CuRhS2O8 (C2/m) by r2SCAN meta-GGA → shear elastic modulus 26 GPa, Young's modulus 69 GPa
BaAg10Zn2 (Fmmm) by r2SCAN meta-GGA → shear elastic modulus 19.5 GPa, Young's modulus 54.0 GPa, Poisson's ratio ν 0.38, calculated density 8.98 g cm⁻³, inverse volume compressibility 76.1 GPa, universal anisotropy index (5G_V/GR + KV/KR − 6) 1.8
Fe3V2Ge2 (R3m) by r2SCAN meta-GGA → shear elastic modulus 121 GPa, Young's modulus 309 GPa, Poisson's ratio ν 0.27, calculated density 7.99 g cm⁻³, inverse volume compressibility 227 GPa, universal anisotropy index (5G_V/GR + KV/KR − 6) 0.02
MgScAlS4 (Imma) by r2SCAN meta-GGA → shear elastic modulus 41.8 GPa, Young's modulus 108 GPa, Poisson's ratio ν 0.29, calculated density 2.66 g cm⁻³, inverse volume compressibility 85.2 GPa, universal anisotropy index (5G_V/GR + KV/KR − 6) 0.29
NdCrGe3 (P63/mmc) by r2SCAN meta-GGA → shear elastic modulus 52.2 GPa, Young's modulus 129 GPa, Poisson's ratio ν 0.24, calculated density 7.14 g cm⁻³, inverse volume compressibility 80.3 GPa, universal anisotropy index (5G_V/GR + KV/KR − 6) 0.20
ordered Ba0.75Ca0.25Te (Cmmm) by r2SCAN+rVV10 → shear elastic modulus 19.8 GPa, Young's modulus 49.9 GPa, Poisson's ratio ν 0.26, calculated density 4.95 g cm⁻³, inverse volume compressibility 34.2 GPa, universal anisotropy index (5G_V/GR + KV/KR − 6) 1.3
CrCuSr2O3S (P4/nmm) by r2SCAN meta-GGA → shear elastic modulus 62.5 GPa, Young's modulus 156 GPa, Poisson's ratio ν 0.25, calculated density 5.27 g cm⁻³, inverse volume compressibility 101 GPa, universal anisotropy index (5G_V/GR + KV/KR − 6) 0.26
HfN (hafnium nitride) (P6_3/mmc) by GGA-PBEsol → shear elastic modulus 173 GPa, Young's modulus 430 GPa; vs observed: HfN (fcc, Fm-3m): Young's modulus = 530 GPa; HfN (rock salt, Fm-3m): shear modulus = 174 GPa
AlAu (P2_1/m) by r2SCAN meta-GGA → shear elastic modulus 40.0 GPa, Young's modulus 108 GPa, Poisson's ratio ν 0.35, calculated density 10.9 g cm⁻³, inverse volume compressibility 109 GPa, universal anisotropy index (5G_V/GR + KV/KR − 6) 2.9; vs observed: density = 10.7 g/cm³ (monoclinic B31)
Sr2RhPt3Si4 (P-4m2) by r2SCAN meta-GGA → shear elastic modulus 49.8 GPa, Young's modulus 132 GPa, Poisson's ratio ν 0.32, calculated density 9.00 g cm⁻³, inverse volume compressibility 124 GPa, universal anisotropy index (5G_V/GR + KV/KR − 6) 1.1
TaTi2Se6 (P-31m) by r2SCAN+rVV10 → shear elastic modulus 28.0 GPa, Young's modulus 68.1 GPa, Poisson's ratio ν 0.21, calculated density 6.26 g cm⁻³, inverse volume compressibility 33.6 GPa, universal anisotropy index (5G_V/GR + KV/KR − 6) 2.8
Al12Tc (Im-3) by r2SCAN meta-GGA → shear elastic modulus 82.3 GPa, Young's modulus 195 GPa, Poisson's ratio ν 0.18, calculated density 3.35 g cm⁻³, inverse volume compressibility 103 GPa, universal anisotropy index (5G_V/GR + KV/KR − 6) 0.02
Pt4La4Sr (I4/m) by r2SCAN meta-GGA → shear elastic modulus 20.8 GPa, Young's modulus 54.9 GPa, Poisson's ratio ν 0.32, calculated density 8.53 g cm⁻³, inverse volume compressibility 50.4 GPa, universal anisotropy index (5G_V/GR + KV/KR − 6) 0.66
Al2Co3Fe (P4/mmm) by r2SCAN meta-GGA → shear elastic modulus 125 GPa, Young's modulus 307 GPa
monoclinic Sn5Cu6 by r2SCAN meta-GGA → shear elastic modulus 42.4 GPa, Young's modulus 111 GPa, Poisson's ratio ν 0.30, calculated density 8.33 g cm⁻³, inverse volume compressibility 93.6 GPa, universal anisotropy index (5G_V/GR + KV/KR − 6) 0.10; vs observed: shear modulus = 35.9 GPa (ultrasonic pulse-echo), Young's modulus = 94.4 GPa (ultrasonic pulse-echo), Poisson's ratio = 0.31 (ultrasonic pulse-echo), bulk modulus = 84.4 GPa (ultrasonic pulse-echo); Sn5Cu6 (phase not stated): density = 8.27 g/cm³
RuNb4Ta4 (I4/mmm) by r2SCAN+rVV10 → shear elastic modulus 54 GPa, Young's modulus 150 GPa